Calculated properties

With r²SCAN, we obtain for Li3Ru5Si2 (space group I4/mmm) a largest atomic moment of 1.15 μB, a magnetisation of 0.25 T, a size of the spin polarisation at Fermi level of 17 % and a lead of parallel spins over the best other order of 4 meV per magnetic atom. With r2SCAN+rVV10, we obtain for TiFeAs (space group P-62m) a largest atomic moment of 2.16 μB, a magnetisation of 0.00 T, a size of the spin polarisation at Fermi level of 0.0 % and a lead of parallel spins over the best other order of -81 meV per magnetic atom. Calculations on KIr2O6 (space group P-31m) with r²SCAN yield a largest atomic moment of 0.19 μB, a magnetisation of 0.00 T, a size of the spin polarisation at Fermi level of 0.0 % and a lead of parallel spins over the best other order of -1 meV per magnetic atom. Calculations on iron(II) oxide (FeO) (space group C2/c) with r2SCANh yield a largest atomic moment of 3.37 μB, a magnetisation of 0.00 T and a lead of parallel spins over the best other order of -39 meV per magnetic atom. Experiment gives FeO (Fm-3m) an ordered moment of 4.03 μB (for Fe, for the composition Fe₀.₉₉O, at 8 K, by neutron diffraction, on a powder). Calculations on iron(III) tantalate (FeTaO4) (space group C2/m) with r2SCAN+U yield a largest atomic moment of 3.92 μB, a magnetisation of 0.00 T and a lead of parallel spins over the best other order of -79 meV per magnetic atom. When FeTaO4 (P42/mnm) is measured, the ordered moment is 2.96 μB (for Fe, 77 K). Calculations on GdAl2 (space group P6/mmm) with PBE yield a largest atomic moment of 7.08 μB, a magnetisation of 0.00 T, a size of the spin polarisation at Fermi level of 0.0 % and a lead of parallel spins over the best other order of -14 meV per magnetic atom. Measurements on GdAl2 (phase not stated) find a saturation moment per atom of 2.37 μB (4.2 K). With r²SCAN, we obtain for CePtSi (space group Pnma) a largest atomic moment of 0.73 μB, a magnetisation of 0.00 T, a size of the spin polarisation at Fermi level of 0.0 % and a lead of parallel spins over the best other order of -13 meV per magnetic atom. With r²SCAN, we obtain for Na4NiO4 (space group P-421c) a largest atomic moment of 2.00 μB, a magnetisation of 0.41 T, a size of the spin polarisation at Fermi level of 100 % and a lead of parallel spins over the best other order of 6 meV per magnetic atom. With r2SCAN+U, we obtain for Tl2NiCl5 (space group P4/mmm) a largest atomic moment of 1.10 μB, a magnetisation of 0.00 T and a lead of parallel spins over the best other order of -82 meV per magnetic atom. With r2SCAN+rVV10, we obtain for diamminenickel(II) iodide (Ni(NH3)2I2) (space group C2/m) a largest atomic moment of 1.47 μB, a magnetisation of 0.00 T and a lead of parallel spins over the best other order of -8 meV per magnetic atom. Calculations on Fe11Rh2Pt3 (space group Pm-3m) with r²SCAN yield a largest atomic moment of 3.23 μB, a magnetisation of 2.07 T, a size of the spin polarisation at Fermi level of 60 % and a lead of parallel spins over the best other order of 110 meV per magnetic atom. Calculations on AlV2O5 (space group Fdd2) with r2SCAN+U yield a largest atomic moment of 1.14 μB, a magnetisation of 0.00 T and a lead of parallel spins over the best other order of -1 meV per magnetic atom. Calculations on spinel tricobalt tetrasulfide with r²SCAN yield a largest atomic moment of 2.00 μB, a magnetisation of 0.00 T and a lead of parallel spins over the best other order of -128 meV per magnetic atom. With HSE06, we obtain for lithium iron(III) oxide (LiFeO2) (space group I-42d) a largest atomic moment of 3.73 μB, a magnetisation of 0.00 T and a lead of parallel spins over the best other order of -277 meV per magnetic atom. In the lab, LiFeO2 (tetragonal, I41/amd) shows an ordered moment of 4.5 μB (for Fe, 77 K). With r²SCAN, we obtain for ThMn2Si2 (space group I4/mmm) a largest atomic moment of 3.35 μB, a magnetisation of 0.00 T, a size of the spin polarisation at Fermi level of 0.0 % and a lead of parallel spins over the best other order of -106 meV per magnetic atom. In the lab, ThMn2Si2 (I4/mmm) shows an ordered moment of 1.75 μB (tetragonal, for Mn). With r2SCAN+U, we obtain for MgCrF6 (space group R-3) a largest atomic moment of 1.64 μB, a magnetisation of 0.24 T and a lead of parallel spins over the best other order of 1 meV per magnetic atom. With r²SCAN, we obtain for LiMg2Zr (space group Fm-3m) a largest atomic moment of 0.73 μB, a magnetisation of 0.00 T, a size of the spin polarisation at Fermi level of 0.0 % and a lead of parallel spins over the best other order of -45 meV per magnetic atom. With r2SCAN+U+rVV10, we obtain for cesium cobalt trichloride (CsCoCl3) (space group Pm-3m) a largest atomic moment of 2.66 μB, a magnetisation of 0.00 T and a lead of parallel spins over the best other order of -71 meV per magnetic atom. Measurements on CsCoCl3 (P63/mmc) find an ordered moment of 3.11 μB (single crystal, for Co, neutron diffraction). With r2SCAN+rVV10, we obtain for La2CuRhO6 (space group R-3) a largest atomic moment of 0.81 μB, a magnetisation of 0.19 T and a lead of parallel spins over the best other order of 27 meV per magnetic atom. Calculations on potassium ferrate (K2FeO4) (space group Pnma) with r2SCAN+U yield a largest atomic moment of 1.42 μB, a magnetisation of 0.00 T and a lead of parallel spins over the best other order of -1 meV per magnetic atom. With r²SCAN, we obtain for ScMn6Ga2Sn4 (space group P6/mmm) (remark: the magnetic order is undecided) a largest atomic moment of 3.66 μB, a magnetisation of 1.03 T, a size of the spin polarisation at Fermi level of 26 % and a lead of parallel spins over the best other order of 0.0 meV per magnetic atom. Calculations on KNpTe2 (space group R-3m) with PBE yield a largest atomic moment of 3.88 μB, a magnetisation of 0.31 T, a size of the spin polarisation at Fermi level of 100 % and a lead of parallel spins over the best other order of 0.0 meV per magnetic atom. With r2SCAN+U, we obtain for Ni6MnO7 (space group R-3m) a largest atomic moment of 4.18 μB. With r2SCAN+U, we obtain for lithium manganese(III) oxide (LiMnO2) (space group P21/c) a largest atomic moment of 3.31 μB, a magnetisation of 0.00 T and a lead of parallel spins over the best other order of -22.3 meV per magnetic atom. Experimentally, LiMnO2 (Pmmn) has an ordered moment of 3.69 μB (for Mn, 11 K, neutron powder diffraction).